Calculated properties

* iron monoaluminide (Cmcm): WC density of states within about 0.2 eV of the Fermi level 0.595 states/eV per atom, mean Fermi velocity 3.412 10⁵ m/s, spin polarisation near the Fermi level -32.27 %, largest spin moment on one atom 1.796 μB [lab value: FeAl (Pm-3m): ordered moment = 0 μB (for Fe)]
* Rb3Sc2CrTe6 (C2/m): r2SCAN+rVV10 theoretical band gap 0.80 eV
* CsLiPaTe4 (P21/m): r2SCAN+rVV10 states at the Fermi level per eV per atom of its element (Pa 6d) 0.044, states at the Fermi level per eV per atom of its element (Pa 5f) 0.76, states at the Fermi level per eV per atom of its element (Te 5s) 0.004, states at the Fermi level per eV per atom of its element (Te 5p) 0.072
* Mg3Ta2O8 (Cmce), at 600 K: r²SCAN cubic forces at classical thermal displacements percent of harmonic 21, four phonon percent of heat carrying phonons scattering 6, tunnelling percent of conductivity 17